According to r²SCAN, ErRhZn in Pnma has an atomic volume of 18.1 Å3/atom.
At the r²SCAN+U level, CsCo2F7 in Pmma shows an atomic volume of 15.0 Å3/atom.
According to r²SCAN, Al3Os in P63/mmc has an atomic volume of 15.4 Å3/atom.
At the MEAM (force field) level, MoPt in Pmma shows an atomic volume of 14.8 Å3/atom.
At the Tersoff (force field) level, diamond-cubic germanium (-0.75% (001) biaxial strain) shows an atomic volume of 22.4 Å3/atom. In the lab, unstrained Ge (Fd-3m) shows a volume of 22.63 Å³/atom (298 K, diffraction).
According to r²SCAN, MnN4Zr3 in Pm-3m has an atomic volume of 11.8 Å3/atom.
According to r²SCAN, AlCu2Ti in Fm-3m (at 16 gigapascals) has an atomic volume of 12.3 Å3/atom. Measurements on AlCu2Ti (Fm-3m) at ambient pressure find a volume of 13.66 Å³/atom (diffraction).
At the r²SCAN level, pyrite-type osmium diselenide shows an atomic volume of 17.8 Å3/atom. In the lab, OsSe2 (Pa-3) shows a volume of 17.52 Å³/atom (diffraction).
According to PBE, B2 CaCd in Pm-3m has an atomic volume of 28.5 Å3/atom.
At the MEAM (force field) level, aluminium in Fm-3m (at 3 gigapascals) shows an atomic volume of 16.0 Å3/atom. Experiment gives Al (Fm-3m) at ambient pressure a volume of 16.41 Å³/atom (diffraction).
At the r²SCAN+U level, Mn3O6Ti in R3 shows an atomic volume of 10.6 Å3/atom.
At the r²SCAN level, As2Cs2Ni in P4/mmm shows an atomic volume of 35.8 Å3/atom.
According to LDA, S3SeY4 in Pm-3m has an atomic volume of 20.6 Å3/atom.
At the PET-MAD-S 1.6 (machine-learned potential) level, K4ZnAs2 in R-3m (+1% biaxial strain in the (0001) plane) shows an atomic volume of 36.8 Å3/atom. Measurements on unstrained K4ZnAs2 (R-3m) find a volume of 36.67 Å³/atom (293 K, diffraction).
According to r²SCAN, F11Zr3 in C2 has an atomic volume of 13.1 Å3/atom.
At the revPBE level, B2 ruthenium monoaluminide (+1.6% axial strain in the [110] direction) shows an atomic volume of 13.8 Å3/atom. When unstrained RuAl (Pm-3m) is measured, the volume is 13.39 Å³/atom (diffraction).
According to r²SCAN+rVV10, BaBe2P2 in I4/mmm has an atomic volume of 17.9 Å3/atom.
At the PBE level, BMn6Ti6 in Fd-3m shows an atomic volume of 13.4 Å3/atom.
According to r²SCAN, BBa2Ir in Cmce has an atomic volume of 29.9 Å3/atom.
At the r²SCAN+rVV10 level, orthorhombic silicon(IV) sulfide (+1.2% axial strain in the [100] direction) shows an atomic volume of 24.3 Å3/atom. In the lab, unstrained SiS2 (Ibam) shows a volume of 24.65 Å³/atom (diffraction).
At the PBEsol level, vulcanite (cupric telluride) shows an atomic volume of 22.0 Å3/atom. Experimentally, it has a volume of 22.45 Å³/atom (diffraction).
At the PBEsol level, rock-salt titanium(III) nitride shows an atomic volume of 9.3 Å3/atom. Experimentally, TiN (Fm-3m) has a volume of 9.51 Å³/atom (diffraction).
According to r²SCAN+rVV10, Na2CaHg in Pmmn has an atomic volume of 29.2 Å3/atom.
According to r²SCAN, EuMg2N2 in P-3m1 has an atomic volume of 13.9 Å3/atom.
At the r²SCAN+rVV10 level, Cl4NbO2Ta in P-1 shows an atomic volume of 19.9 Å3/atom.
According to PBE, BrCl3Li4 in Pm-3m has an atomic volume of 18.1 Å3/atom.
According to r²SCAN+rVV10, Li2MgSnTe4 in Pmn21 has an atomic volume of 32.6 Å3/atom.
At the r²SCAN level, NaCeIO6 in P312 shows an atomic volume of 15.2 Å3/atom.
At the HSE06+D3 level, AuBrSe in P21/m shows an atomic volume of 24.2 Å3/atom. Measurements on AuBrSe (Pnma) find a volume of 25.44 Å³/atom (diffraction).
At the PBEsol level, C4NbTa3 in Pm-3m shows an atomic volume of 11.0 Å3/atom.
At the PET-OMAD-S (machine-learned potential) level, Na2PtH4 in I4/mmm (+1% biaxial strain in the (001) plane) shows an atomic volume of 13.0 Å3/atom. Experiment gives unstrained Na2PtH4 (I4/mmm) a volume of 13.49 Å³/atom (diffraction).
According to r²SCAN, C2F2Gd4Se in R-3m has an atomic volume of 17.9 Å3/atom.